Crystal & Symmetry & Case & Theory & Remark & Atomic volume [Å³/atom] & experiment \\
\hline
Ti$_2$Ta$_4$CN$_5$ & P3m1 & - & PET-OMat-S (machine-learned potential) & - & 11 & - \\
Hf3TaAl2 & P-3m1 & - & HSEsol & - & 19 & - \\
Cs$_2$LuScSe$_4$ & R$\bar{3}$m & - & hybrid DFT (HSE06) & - & 30 & - \\
TiPt$_2$Al & Fm$\bar{3}$m & - & DFT (LDA) & - & 15 & - \\
La2TiZnAs2O2 & P-4m2 & - & DFT (r2SCAN) & - & 19 & - \\
LaAl$_3$ & Pm$\bar{3}$m & - & DFT (r2SCAN) & - & 22 & - \\
Ca$_2$Ir$_4$ZnSn$_3$ & P$\bar{4}$m2 & - & PET-OMAD-S (machine-learned potential) & - & 20 & - \\
CaAg$_{11}$Zn & C2/m & - & DFT (r2SCAN) & - & 19 & - \\
Hf$_3$Ni$_4$Si$_4$ & Immm & - & DFT-PBEsol & - & 14 & - \\
Mo2P2O11 & Cm & - & r2SCAN+U & - & 13 & Mo2P2O11 (Pnma): volume 13.79 Å³/atom (diffraction) \\
Sc3CrC3 & Cmcm & - & DFT (r2SCAN) & - & 13 & - \\
Star-of-David 1T-TaSe$_2$ & P$\bar{1}$ & - & r2SCAN+rVV10 & - & 22 & TaSe2 (P63/mmc): volume 21.67 Å³/atom (diffraction) \\
BaAuGe$_3$ & I4mm & - & hybrid DFT (HSE06) & - & 23 & - \\
Na$_2$TlInF$_6$ & R3 & - & DFT (r2SCAN) & - & 16 & - \\
In$_3$AsTe$_3$ & Cm & - & r2SCAN+rVV10 & - & 34 & - \\
HfNiP & Pnma & - & DFT (r2SCAN) & - & 14 & - \\
MgSe$_{1-x}$S$_x$ (x = 0.244) & F$\bar{4}$3m & randomly substituted solid solution & r2SCAN+rVV10 & - & 25 & - \\
Nb2FePt9 & P4/mmm & - & DFT (r2SCAN) & - & 15 & - \\
Al$_3$GaO$_6$ & Pc & ε_[010] = -1%, uniaxial & PET-OMat-S (machine-learned potential) & - & 9 & - \\
Hf$_2$TiN$_3$ & I4/mmm & - & DFT (r2SCAN) & - & 11 & - \\
Au$_2$Sb & Fm$\bar{3}$m & - & hybrid DFT (HSE06) & - & 23 & - \\
K$_2$SBr$_3$F$_3$ & Fmm2 & - & hybrid DFT (HSE06) & - & 28 & - \\
CsKBr$_2$ & R$\bar{3}$m & at p = 3 GPa & DFT (r2SCAN) & - & 36 & - \\
BaCdGa$_4$O$_8$ & Imm2 & - & DFT (r2SCAN) & - & 14 & - \\
GaAl$_4$P$_4$As & R3m & - & DFT-PBEsol & - & 21 & - \\
Ta$_5$Pt$_3$ & Cmmm & - & hybrid DFT (HSE06) & - & 17 & - \\
MnPd2Si & Cmcm & - & MACE-MPA-0 (machine-learned potential) & doubtful: it relaxed to a cell whose proportions differ from the given one's by over 8% & 15 & - \\
RbAsS2 & Cc & +2% biaxial strain in the (010) plane & SevenNet-0 (machine-learned potential) & - & 36 & - \\
Rb$_2$Li$_4$Ac$_2$BiSb$_3$ & Cm & - & hybrid DFT (HSE06) & - & 32 & - \\
HfCuAu$_2$ & Pmmn & - & DFT (r2SCAN) & - & 17 & - \\
C$_{10}$H$_{10}$Cd$_2$N$_4$O$_{10}$ & P2$_1$/c & - & r2SCAN+rVV10 & - & 10 & volume 10.64 Å³/atom (296 K, diffraction) \\
SrB$_2$PtO$_6$ & R$\bar{3}$ & - & BEEF-vdW & - & 12 & - \\